- K2TaWO6 [Fm-3m]: HSE06 sizes of the largest moments within atomic spheres (W) 0.23 μB
- TaRuPt4 [F-43m]: LAK spin polarisation near the Fermi level -34.91 %, largest spin moment on one atom 1.982 μB
- NaV2O5 [Pmmn], u: 10.5, double counting: following, bands: pbesol, kelvin: 600: PBEsol+DMFT at 600 K with U = 10.5 eV, paramagnetic paramagnet's gap by DMFT 0.0 eV, mass enhancement by DMFT 2.00, electronic heat capacity coefficient γ by DMFT, per formula unit 10.3 mJ/(mol K²), paramagnet's largest lasting local moment along one axis by DMFT 0.40 μB, largest instantaneous local moment along one axis by DMFT 1.51 μB [lab value: NaV2O5 (Pmmn): optical gap = 0.9 eV (single crystal, 300 K, ellipsometry)]
- double perovskite O$_{6}$ScSr$_{2}$Ta [P2$_{1}$/c, monoclinic], Sc-site vanadium: r²SCAN with HSE06 band edges zero phonon line (electron capture at charge +2) 2.78 eV, relaxation energy (electron capture at charge +2) 0.86 eV, mean phonon energy (electron capture at charge +2) 73 meV, lower bound on the Huang Rhys factor (electron capture at charge +2) 11.7, classical barrier to nonradiative capture (electron capture at charge +2) 1.08 eV, emission peak if radiative (electron capture at charge +2) 1.92 eV